First-principles data

rhombohedral Pb₃EuI₈ in R3̄m, #166 | HSE06 hybrid DFT | calculated bandgap: 2.20 eV
tetragonal Sc₅Zn₂Sb in I4/mcm, #140 | r2SCAN meta-GGA | calculated bandgap: 0.00 eV
monoclinic Sr₂YSbO₆ in P2₁/c, #14 | r2SCAN meta-GGA | calculated bandgap: 4.79 eV
Fe5Si in P-3m1, +1% biaxial strain in the (0001) plane, other dimensions held | v2-sregTM | calculated bandgap: 0.00 eV
B2 NiMn, biaxially strained by +0.5% in the (001) plane | HSE06 hybrid DFT | calculated bandgap: 0.00 eV [experiment: unstrained NiMn (L1_0, P4/mmm): band gap 0 eV (a metal, no gap)]
CaPaMo2O8 in I-4 | HSE06 hybrid DFT | calculated bandgap: 1.39 eV
monoclinic Cr₅SnSe₈ in Cm, #8 | HSE06 hybrid DFT | calculated bandgap: 0.00 eV
Sc3NiZn2 in P-3m1, at 6 GPa | HSE06 hybrid DFT | calculated bandgap: 0.00 eV
orthorhombic MnTe in Cmc2₁, #36, +2.4% biaxial strain parallel to (100), zero out-of-plane strain | DD-RSH-CAM | calculated bandgap: 3.15 eV [experiment: MnTe (P63/mmc): band gap 1.3 eV (roughly, an indirect gap, at liquid-helium temperature, on a bulk sample)]
(112̄0)-oriented rhombohedral TlAsTe₂ surface in R3m, #160, 10.4 Å thick | HSE03 | calculated bandgap: 1.21 eV [experiment: bulk TlAsTe2 (amorphous): optical gap 0.62 eV (300 K)]
AgCu2AsSe4 in Fmm2 | HISS (remark: doubtful) | calculated bandgap: 1.18 eV
orthorhombic YRuBe₂B₂ in Pbam, #55 | HSE06 hybrid DFT | calculated bandgap: 0.00 eV
CoRhSe4 in P21/c | HSE06 hybrid DFT | calculated bandgap: 0.00 eV
trigonal Ag₂Zr(PO₄)₂ in P3̄, #147 | r²SCAN+rVV10 | calculated bandgap: 3.36 eV
trigonal NaCoRhF₆ in P312, #149, with the lattice vectors of AgCoRhF₆ | HSE06 hybrid DFT (remark: doubtful) | calculated bandgap: 3.76 eV
CsNaPaS3 in P21/m | HSE06 hybrid DFT | calculated bandgap: 2.10 eV